r2SCAN gives BaMgCuSn₂ (space group I-4m2) an energy above hull of 68 meV/atom, a cohesive energy of 3.26 eV/atom, a states at Fermi level of 0.27 per eV per atom, an unenhanced Sommerfeld coefficient of 3.20 mJ/(mol K²), a density of 5.80 g/cm³ and a formation energy with spin-orbit coupling of -0.431 eV/atom.

r2SCAN gives Ti₂TaNb₃ (space group P-1) an energy above hull of 39 meV/atom, a cohesive energy of 6.07 eV/atom, a states at Fermi level of 1.42 per eV per atom, an unenhanced Sommerfeld coefficient of 20.16 mJ/(mol K²), a density of 8.69 g/cm³ and a formation energy with spin-orbit coupling of 0.033 eV/atom.

r2SCAN gives GaP (space group P4₂/mnm) a vibrational entropy (50 K) of 4.6 J/(mol K), a vibrational entropy (100 K) of 15.4 J/(mol K), a vibrational entropy (200 K) of 36.4 J/(mol K), a vibrational entropy (298 K) of 52.8 J/(mol K), a vibrational entropy (600 K) of 85.2 J/(mol K) and a vibrational entropy (1000 K) of 110.2 J/(mol K). In the lab, GaP (F-43m) shows a standard entropy of 50.5 J/(mol K) (298.15 K, adiabatic calorimetry).

PBEsol+DMFT gives Pt₃Ni₄ (space group Immm) an electronic heat capacity coefficient γ of 62.279 mJ/(mol K²).

r2SCAN gives Sr₂Ag₄GaAl₃ (space group P-4m2) an energy above hull of 81 meV/atom, a cohesive energy of 3.13 eV/atom, a states at Fermi level of 0.47 per eV per atom, an unenhanced Sommerfeld coefficient of 11.0 mJ/(mol K²) and a density of 5.72 g/cm³.

PBEsol+DMFT gives a slab cut parallel to the (001) plane of CrAl₁₂ (about 8 Å thick, with Si for the outermost Al) an electronic heat capacity coefficient γ of 16.72 mJ/(mol K²).

PBEsol+DMFT gives H₂V₂O₅ (space group C2/m) an electronic heat capacity coefficient γ of 48.546 mJ/(mol K²).

r²SCAN, harmonic, at constant volume predicts that Ba₂SrTeO₆ (space group R-3) has a harmonic heat capacity at 298 K by r2SCAN of 203 J/(mol K).

PBEsol+DMFT predicts that kotulskite (PdTe) (space group P63/mmc) has an electronic heat capacity coefficient γ of 2.736 mJ/(mol K²). Experiment gives it a Sommerfeld coefficient of 6.3 mJ/(mol K²) (below 10 K, from the heat capacity, on a polycrystal).

r2SCAN predicts that La₃Mg₂Zn (space group Cmmm) has an energy above hull of 11 meV/atom, a cohesive energy of 2.97 eV/atom, a states at Fermi level of 1.04 per eV per atom, an unenhanced Sommerfeld coefficient of 14.70 mJ/(mol K²) and a density of 4.96 g/cm³.

r2SCAN gives Cs6NbF12 (space group R-3) an energy above hull of 100 meV/atom, a cohesive energy of 4.02 eV/atom, a states at Fermi level of 0.43 per eV per atom, an unenhanced Sommerfeld coefficient of 19.2 mJ/(mol K²) and a density of 3.40 g/cm³.

r²SCAN+rVV10 predicts that amorphous Al₁₁.₅Hf₁₁.₁Si₉.₃Sc₃.₉O₆₄.₁ (remark: a learned potential made the glass) has a vibrational entropy at 300 K of 1.95 k_B per atom and a zero-point energy of 84.9 meV/atom.

PBEsol+DMFT gives Sr₂IrRuFe₂Si₄ (space group C222) an electronic heat capacity coefficient γ of 26.53 mJ/(mol K²).

PET-OMat, harmonic, on a structure that the potential relaxed and DFT didn't predicts that YC (space group C2/m) has a ratio of the lowest phonon gap's upper edge to its lower (1 if there is no gap) by a learned potential of 1.03, a zero-point energy by a learned potential of 55.9 meV per atom and a vibrational entropy at 298 K by a learned potential of 48.2 J/(mol K).

r2SCAN predicts that Ca₄PdPt (space group C2/c) has an energy above hull of 72 meV/atom, a cohesive energy of 3.64 eV/atom, a states at Fermi level of 0.43 per eV per atom, an unenhanced Sommerfeld coefficient of 6.06 mJ/(mol K²), a density of 4.56 g/cm³ and a formation energy with spin-orbit coupling of -0.599 eV/atom.

r2SCAN gives CaCuAs₂ (space group Pnma) an energy above hull of 28 meV/atom, a cohesive energy of 3.61 eV/atom, a states at Fermi level of 0.50 per eV per atom, an unenhanced Sommerfeld coefficient of 4.72 mJ/(mol K²) and a density of 5.28 g/cm³.

PBEsol+DMFT gives Sc₃Fe₂Cu₆Ni (space group R-3m) an electronic heat capacity coefficient γ of 83.35 mJ/(mol K²).

r2SCAN predicts that YPdAl11 (space group C2/m) has an energy above hull of 80 meV/atom, a cohesive energy of 3.91 eV/atom, a states at Fermi level of 0.43 per eV per atom, an unenhanced Sommerfeld coefficient of 13.1 mJ/(mol K²) and a density of 3.71 g/cm³.

r2SCAN predicts that NdNi₂Al₃ (space group P6/mmm) has a vibrational entropy (50 K) of 13.2 J/(mol K), a vibrational entropy (100 K) of 52.2 J/(mol K), a vibrational entropy (200 K) of 124.2 J/(mol K), a vibrational entropy (298 K) of 175.8 J/(mol K), a vibrational entropy (600 K) of 275.4 J/(mol K) and a vibrational entropy (1000 K) of 351.0 J/(mol K).

PBEsol+DMFT gives the (100) surface plane of SrIrCoSi₂ (space group I-4m2) (6.0 Å film) an electronic heat capacity coefficient γ of 8.565 mJ/(mol K²).

PBEsol+DMFT gives Ti3V2C3N2 (space group I4/mmm) an electronic heat capacity coefficient γ of 12.78 mJ/(mol K²).

r2SCAN predicts that La3Al2Si2 (space group C2/m) has an energy above hull of 62 meV/atom, a cohesive energy of 4.70 eV/atom, a states at Fermi level of 0.51 per eV per atom, an unenhanced Sommerfeld coefficient of 8.40 mJ/(mol K²) and a density of 4.96 g/cm³.

r2SCAN predicts that LiBO₂ (space group I-42d) has a vibrational entropy (50 K) of 0.4 J/(mol K), a vibrational entropy (100 K) of 3.6 J/(mol K), a vibrational entropy (200 K) of 17.6 J/(mol K), a vibrational entropy (298 K) of 34.8 J/(mol K), a vibrational entropy (600 K) of 82.8 J/(mol K) and a vibrational entropy (1000 K) of 128.0 J/(mol K). Experimentally, LiBO2 (P21/c) has a standard entropy of 51.5 J/(mol K) (298.15 K).

r2SCAN predicts that LaIrSn₂ (space group Cmcm) has an energy above hull of 13 meV/atom, a cohesive energy of 5.16 eV/atom, a states at Fermi level of 0.44 per eV per atom, an unenhanced Sommerfeld coefficient of 4.16 mJ/(mol K²), a density of 9.41 g/cm³ and a formation energy with spin-orbit coupling of -0.759 eV/atom.